{"formula": "K3InI6O18 (P-1, 28 atoms per cell, 293 K, diffraction)", "source": "measured", "volume of the unit cell": "469.4 Å³, or 16.76 Å³ per atom"}
{"formula": "C5H6ON10 (P-1, Z = 2, 170 K, diffraction)", "source": "measured", "volume of the unit cell": "419.2 Å³, or 9.53 Å³ per atom"}
{"formula": "CdH14C4SN2Cl2O5 (P21, Z = 2, 293 K, diffraction)", "source": "measured", "volume of the unit cell": "591.1 Å³, or 10.19 Å³ per atom"}
{"formula": "ZrPdGa (Pnma, 24 atoms per cell, X-ray diffraction)", "source": "measured", "volume of the unit cell": "411 Å³, or 17.12 Å³ per atom"}
{"formula": "Ga4Pr9 (Ga4Sm9 type, I4/m, 26 atoms per cell)", "source": "measured", "volume of the unit cell": "747.2 Å³, or 28.74 Å³ per atom"}
{"formula": "BaY2CuO5 (Pnma, Z = 4, diffraction)", "source": "measured", "volume of the unit cell": "491.6 Å³, or 13.66 Å³ per atom"}
{"formula": "SrH2I2O7 (C2/c, Z = 4, diffraction)", "source": "measured", "volume of the unit cell": "665.4 Å³, or 13.86 Å³ per atom"}
{"formula": "LaZn5 (D2d, P6/mmm, Z = 1)", "source": "measured", "volume of the unit cell": "107.1 Å³, or 17.85 Å³ per atom"}
{"formula": "TbCo2Si2 (ThCr2Si2 type, I4/mmm, Z = 2, powder)", "source": "measured", "volume of the unit cell": "148.2 Å³, or 14.82 Å³ per atom"}
{"formula": "C10H12Na2NiO16 (P-1, Z = 1, 295 K, diffraction)", "source": "measured", "volume of the unit cell": "422 Å³, or 10.29 Å³ per atom"}
{"formula": "Ta4Ni2C (eta (filled Ti2Ni type), Fd-3m, 112 atoms per cell)", "source": "measured", "volume of the unit cell": "1565 Å³, or 13.97 Å³ per atom"}
{"formula": "RbAg5S3 (P-6, 54 atoms per cell, diffraction)", "source": "measured", "volume of the unit cell": "1248 Å³, or 23.11 Å³ per atom"}